Experimental results

Mn3Sb (Pm-3m, Z = 1, X-ray diffraction) | experimental | unit-cell volume 63.9 Å³
FeNi2S4 (violarite, Fd-3m, 56 atoms per cell, natural mineral, variable) | experimental | unit-cell volume 842.6 Å³
Si (Fd-3m, 8 atoms per cell, 300 K, bulk) | experimental | unit-cell volume 160.2 Å³
Co4Hf2P3 (hP36, P-62m, 36 atoms per cell) | experimental | unit-cell volume 456.3 Å³
ZrW2 (C15, Fd-3m, 24 atoms per cell) | experimental | unit-cell volume 444.2 Å³
CsH7C4O10 (P-1, Z = 2, diffraction) | experimental | unit-cell volume 492.1 Å³
CH7O2N6SF5 (P-1, 44 atoms per cell, 293 K, diffraction) | experimental | unit-cell volume 445 Å³
La3BWO9 (P63, Z = 2, diffraction) | experimental | unit-cell volume 371.1 Å³